By experiment, one obtains for H2C4S4O (P21/c, Z = 4, 293 K, diffraction) a volume of the conventional unit cell of 671.8 Å³. By experiment, one obtains for InBr (Cmcm, 8 atoms per cell, diffraction) a volume of the conventional unit cell of 261.4 Å³. Measurements on RbNa8Ga3As6 (Pnma, Z = 4, 200 K, diffraction) yield a volume of the conventional unit cell of 1845 Å³. Measurements on PrVO4 (zircon, I41/amd, Z = 4) yield a volume of the conventional unit cell of 351 Å³. By experiment, one obtains for H7C5SNO5 (P21/c, 76 atoms per cell, 293 K, diffraction) a volume of the conventional unit cell of 760.3 Å³. By experiment, one obtains for Te3Pb2O8 (Cmcm, 156 atoms per cell, 293 K, diffraction) a volume of the conventional unit cell of 2615 Å³. Measurements on CoTe (NiAs type, P63/mmc, Z = 2) yield a volume of the conventional unit cell of 70.1 Å³. By experiment, one obtains for BaGe3Pt (I4mm, 10 atoms per cell, 293 K, diffraction) a volume of the conventional unit cell of 213.1 Å³.